a learned potential, harmonic, on a structure that the potential relaxed and DFT didn't predicts that sodium dithiophosphate (Na3PO2S2) [No. 8] has an upper edge divided by lower edge of the lowest-frequency gap in the phonon spectrum computed with a machine-learning force field (1 without a gap) of 1.19, a vibrational zero-point energy calculated with a machine learning force field of 57.7 meV per atom and a MLIP vibrational entropy S_vib at 298 K of 205.6 J/(mol K).

DFT-PBEsol gives rosiaite (lead metaantimonate) (PbSb2O6) a lowest optical-branch frequency at the BZ center (negative for an imaginary mode) of 75.96 1/cm, an orientation-averaged linear thermal expansion coefficient αL(300 K) of 6.675 ppm/K, a thermodynamic Grüneisen parameter γth at 300 K of 0.844, an isobaric heat capacity at 300 K of 172.26 J/(mol K) and an absolute entropy at 298.15 K of 198.45 J/(mol K).

PBEsol, quasi-harmonic to first order, at constant pressure, with the electrons' part, if any gives Cu2HgIn3 [Pmma] a heat capacity at constant pressure at 300 K by PBEsol of 152.4 J/(mol K).

PET-OMAD-S (machine-learned potential) gives Nb [Im-3m] (at 8 GPa) an orientation-averaged linear thermal expansion coefficient αL(300 K) of 8.454 ppm/K, a thermodynamic Grüneisen parameter γth at 300 K of 1.883, an isobaric heat capacity at 300 K of 24.17 J/(mol K) and an absolute entropy at 298.15 K of 35.23 J/(mol K). In experiments on Nb (Im-3m) at ambient pressure, the linear thermal expansion coefficient is 7.1 10⁻⁶/K (295 K), the Grüneisen parameter is 1.68, the heat capacity is 25.4 J/(mol K) (273 to 373 K, mean over 0-100 C) and the standard entropy is 36.4 J/(mol K) (298.15 K, evaluated compilation).